* CaIn<sub>3</sub>N<sub>4</sub> [P-43m]: r2SCAN+rVV10 (remark: the magnetic order is undecided) total magnetic moment per atom 0.12 μB per atom
* Fe<sub>2</sub>Ga<sub>3</sub> [P-3m1]: PBEsol+SOC total magnetic moment per atom 0.73 μB per atom
* MoSbF6 [P3]: PBEsol (remark: not the ground state) total magnetic moment per atom 0.38 μB per atom
* Hf<sub>2</sub>Cr<sub>3</sub>Mn [C2/m]: r2SCAN total magnetic moment per atom 0.01 μB per atom
* CsKMnCl4Br2 [I-4m2]: WC total magnetic moment per atom 0.33 μB per atom
* Zn<sub>2</sub>Co<sub>3</sub>O<sub>8</sub> [P-1]: r2SCAN+U total magnetic moment per atom 0.00 μB per atom
* Pu<sub>3</sub>I<sub>7</sub>Cl [P3m1]: r2SCAN+rVV10 total magnetic moment per atom 1.45 μB per atom
* lithium vanadium fluorophosphate (LiV(PO<sub>4</sub>)F) [P-1]: r2SCAN+U total magnetic moment per atom 0.25 μB per atom
* Sc5TiAg4 [P4/mmm]: r2SCAN total magnetic moment per atom 0.00 μB per atom
* ZnAl<sub>2</sub>SnAs<sub>4</sub> [Pmn2<sub>1</sub>]: r2SCAN total magnetic moment per atom 0.00 μB per atom
* ordered Fe<sub>3</sub>Al<sub>0.75</sub>Ga<sub>0.25</sub> [Imm2], ferromagnetic: r2SCAN total magnetic moment per atom 1.77 μB per atom
* FeNi<sub>2</sub>Ga [P4/mmm], under 5 GPa: HSE06 total magnetic moment per atom 0.99 μB per atom [observed: FeNi2Ga (orthorhombic martensite) at ambient pressure: saturation moment per atom 0.792 μB (5 K)]
* NaNpTiO5 [C2/c]: r2SCAN total magnetic moment per atom 0.25 μB per atom
* CoNiSi4 [R-3m]: r2SCAN total magnetic moment per atom 0.00 μB per atom
* MnPd2Te3 [P21/m]: r2SCAN+rVV10 total magnetic moment per atom 0.00 μB per atom
* Li2NiMn3O8 [P4332]: r2SCAN+U total magnetic moment per atom 0.50 μB per atom [observed: saturation moment per atom 0.4571 μB (cation-ordered cubic spinel, powder, 2 K, VSM magnetization isotherm)]
* MnPt4Cd3 [Pmmm]: PBEsol total magnetic moment per atom 0.57 μB per atom
* Ag<sub>2</sub>BeSiTe<sub>4</sub> [I-4]: r2SCAN+rVV10 total magnetic moment per atom 0.00 μB per atom
* FePd<sub>2</sub>Cu, film with its surfaces parallel to the (100) planes, thickness ≈ 8 Å, indexed as {110} in the underlying tetragonal cell, Ni substituted for the outermost Cu: HSE06 (remark: doubtful: the cells may be in different spin or electronic states, so their differences needn't come from the stated change) total magnetic moment per atom 1.10 μB per atom
* LuCr<sub>2</sub>Mo<sub>5</sub>O<sub>12</sub> [P1]: r2SCAN+U (remark: the magnetic order is undecided) total magnetic moment per atom 0.15 μB per atom
* LiNb<sub>7</sub>O<sub>12</sub> [P2<sub>1</sub>/c]: r2SCAN total magnetic moment per atom 0.00 μB per atom
* Pt<sub>3</sub>Ni [P4/mmm]: MS-B86bl total magnetic moment per atom 0.46 μB per atom
* Cs2TlVF6 [R-3m]: r2SCAN+U total magnetic moment per atom 0.20 μB per atom
* In<sub>7</sub>V<sub>4</sub>Se<sub>14</sub> [P3]: r2SCAN (remark: the magnetic order is undecided) total magnetic moment per atom 0.21 μB per atom